DFT results

GFN1-xTB (tight binding) run on B2NP (P3m1) finished: volume per atom = 9 Å³/atom
SevenNet-l3i5 (machine-learned potential) run on CsCl-type CoAl, uniaxial strain ε = -2% along [001] finished: volume per atom = 12 Å³/atom
vdW-DF-cx run on Cs2Ag3Cl (P-3m1) finished: volume per atom = 34 Å³/atom
vdW-DF3-opt2 run on BiTeF (P3m1) finished: volume per atom = 25 Å³/atom
Stillinger-Weber (force field) run on ZnTe, under 2 GPa finished: volume per atom = 27 Å³/atom [experimental value: ZnTe (F-43m) at ambient pressure: volume 28.08 Å³/atom (diffraction)]
PET-OMAD-S (machine-learned potential) run on RuAl (P2_13) finished: volume per atom = 14 Å³/atom [experimental value: RuAl (Pm-3m): volume 13.39 Å³/atom (diffraction)]
DFT-PBEsol run on ZnCdTe2 (P-4m2) finished: volume per atom = 31 Å³/atom
PET-OMat-S (machine-learned potential) run on Lu (P63/mmc) finished: volume per atom = 30 Å³/atom [experimental value: volume 29.69 Å³/atom (diffraction)]